Simulation summary

NaBa3BiO6 (R-3c), electrons
functional: r2SCAN+SOC
S at carrier concentration 1e+18 cm⁻³ and T = 300 K: -425 μV K⁻¹
S at carrier concentration 1e+19 cm⁻³ and T = 300 K: -233 μV K⁻¹
S at carrier concentration 1e+20 cm⁻³ and T = 300 K: -81 μV K⁻¹
S at carrier concentration 1e+21 cm⁻³ and T = 300 K: -18 μV K⁻¹

InLaSi (P6₃/mmc)
functional: r2SCAN meta-GGA
lowest optical phonon frequency at Γ (imaginary shown as negative): -71.29 cm⁻¹

CoAs₂O₆ (P3̄1m)
functional: r2SCAN+U
E_f: -1.44 eV/atom

AlAu₂Y₂ (P4/mbm)
functional: r2SCAN meta-GGA
E_f: -0.81 eV/atom

GaSeBr₇ (Pc), +1% uniaxial strain along [100]
functional: r2SCAN+D3(BJ)
remark: doubtful
m_h* (harmonic average over directions): 3.540 m0

Ga₂ZnSiAs₄ (I4̄2m), substitutional Li impurity at the Zn site (Li(Zn))
functional: r2SCAN with HSE06 band edges
(0/-) CTL above the VBM: 0.02 eV
(0/-) CTL below the CBM: 1.66 eV

ordered MgSe₀.₅Te₀.₅ (I4̄2d)
functional: DFT (PBEsol)
lowest optical phonon frequency at Γ (imaginary shown as negative): 58.55 cm⁻¹
average high-frequency dielectric constant: 5.273
isotropically averaged refractive index n(λ → ∞): 2.296
birefringence n_∥ − n_⊥ relative to the optic axis: 0.004

pyrochlore Ti₂Sm₂O₇
functional: r2SCAN meta-GGA
electronic contribution to the dielectric constant from r2SCAN: 5.50

monoclinic ScBiO₃
functional: r2SCAN meta-GGA
mass density: 7.28 g/cm3
E_compound − E_competing phases: 25 meV/atom
cohesive energy E_c: 5.51 eV/atom

Na2Rh2GeO6 (C2/m)
functional: r2SCAN shifted to the HSE06 gap
refractive index at 589 nm normal to the ab plane: 1.94
refractive index n along [010] at λ = 589 nm: 2.24
refractive index for 589 nm light polarised parallel to the a-axis: 2.26

LaSrLiAs₂ (P6₃mc)
functional: r2SCAN+rVV10
mass density: 4.89 g/cm3
E_compound − E_competing phases: 22 meV/atom
cohesive energy E_c: 4.22 eV/atom

Y3RhZn2 (Cmmm)
functional: r2SCAN meta-GGA
Y 4d orbital occupancy per atom: 2.3
occupied Y 4d band center relative to the Fermi level: -1.94 eV
Rh 4d orbital occupancy per atom: 8.4
occupied Rh 4d band center relative to the Fermi level: -2.41 eV
Zn 3d orbital occupancy per atom: 9.9
occupied Zn 3d band center relative to the Fermi level: -7.27 eV

CsK2At3 (P-3m1)
functional: r2SCAN+rVV10
first-neighbor distance r(K–At): 3.61 Å
first-neighbor distance r(Cs–At): 3.88 Å

ordered Hg₀.₂Cd₀.₈Se (P3m1)
functional: r2SCAN+rVV10 shifted to the HSE06 gap
calculated excess of the optical onset over the energy gap: 0.03 eV
energy at which direct absorption first reaches 10 per micrometre: 2.74 eV
α_dir(589 nm): 7.2 per μm
ideal solar cell efficiency for a 0.5 μm thick absorber with direct absorption only: 29.2 %

Bi2SbAs (R-3m)
functional: r2SCAN+rVV10
Im ε_inter at ħω = 0.5 eV: 877
Im ε_inter at ħω = 0.75 eV: 276
Im ε_inter at ħω = 1 eV: 95
Im ε_inter at ħω = 1.25 eV: 39
Im ε_inter at ħω = 1.5 eV: 19
Im ε_inter at ħω = 2 eV: 6.4

PrNdCl3 (C2/m)
functional: r2SCAN+rVV10
remark: 4f levels left out
formation energy relative to the convex hull: 0.0 meV/atom
mass density: 4.51 g/cm3

NiGe (P6/mmm)
functional: PET-OMat-S (machine-learned potential)
volume per atom: 14.4 Å³/atom
experiment: NiGe (Pnma): volume = 13.40 Å³/atom (diffraction)

HfMgO₃ (R3̄), on the lattice of CdHfO3
functional: r2SCAN+D3(BJ)
lowest optical phonon frequency at Γ (imaginary shown as negative): 97.96 cm⁻¹
average high-frequency dielectric constant: 3.667
isotropically averaged refractive index n(λ → ∞): 1.915
birefringence n_∥ − n_⊥ relative to the optic axis: -0.132

Co₂MoHfSi₂ (Pmc2₁), (102) facet
functional: r2SCAN meta-GGA
adsorption energy of intact N₂ (r²SCAN): -0.76 eV

TaTcIrGa (F-43m)
functional: r2SCAN meta-GGA
volume per atom: 14.9 Å³/atom

InGdBr₆ (C2)
functional: r2SCAN+rVV10
volume per atom: 32.9 Å³/atom

antiperovskite Mn₄N
functional: r2SCAN meta-GGA
E_f: -0.31 eV/atom
experiment: formation enthalpy = -30.5 kcal/mol, or -0.265 eV/atom (ε, 298 K)

IrInBa₂O₆ (C2/m)
functional: HSE06 hybrid DFT
calculated E_g (direct): 1.23 eV

AlFe₂Ti (P4/mmm), -0.75% biaxial strain in the (100) plane
functional: HSE06 hybrid DFT
density of states N(E) averaged over approximately E_F ± 0.2 eV: 0.353 states/eV per atom
highest spin moment of any atom: 0.043 Bohr magnetons